DFT results

PtCoO₂(0001) on a niobium(111) substrate, fit 4
functional: r2SCAN+rVV10
interfacial work of separation: 6.04 J/m²
shortest nearest-neighbor distance across the interface: 2.56 angstrom
work function difference (PtCoO₂ minus Nb): 1.81 eV

Si(BF4)2F2 [I-4m2]
functional: r2SCAN
net spin moment: 0.00 μB/atom

Zr₃GeO₈ [I4̄2m, #121], V_Zr, Wyckoff position 4d (0, 0.5, 0.25)
functional: r2SCAN with HSE06 band edges
(0/-) acceptor level above the valence band: 1.68 eV
(0/-) acceptor level below the conduction band: 4.04 eV

TlSc₄S₃ [P6₃/mmc, #194]
functional: r2SCAN
net spin moment: 0.00 μB/atom

inverse trirutile V₂WO₆
functional: r2SCAN+U
average volume per atom: 10.7 A^3/atom
expt.: volume = 10.55 Å³/atom (diffraction)

Ca₂PtZn₄Ge₃ [P4̄m2, #115]
functional: r2SCAN
density of states at the Fermi energy including spin-orbit interaction: 0.28 per eV per atom

LaOS [Cmce, #64], temperature: 600 K
functional: r2SCAN
κph ∥ a: 1.8 W/m·K
κL along b: 3.5 W/m·K
κph ∥ c: 3.5 W/m·K

Cs4SrCl6 [R-3c]
functional: r2SCAN+rVV10
energy offset between the first and second valence bands: 0.00 eV

CdSnSb2, (110) film, about 14 Å thick
functional: HSE06
calculated minimum vertical band gap: 0.986 eV

MgCo6GaC2 [Fm-3m]
functional: PBEsol
formation energy per atom: -0.16 eV per atom

Ca₂Pt₂AlSn₃ [Cm, #8]
functional: r2SCAN
interband part of Im ε(ω) at a photon energy of 3 eV: 13
interband part of Im ε(ω) at a photon energy of 5 eV: 6.8

SrRh₂Sb [R3̄m, #166]
functional: r2SCAN
electric field gradient (EFG) Vzz at strontium nuclei: -9.52 ×10²¹ V/m²
asymmetry parameter η of the Sr EFG tensor: 0.00
magnitude of CQ(Sr): 70.2 MHz
highest-frequency Sr NQR line: 11.7 MHz
electric field gradient (EFG) Vzz at rhodium nuclei: 5.04 ×10²¹ V/m²
asymmetry parameter η of the Rh EFG tensor: 0.00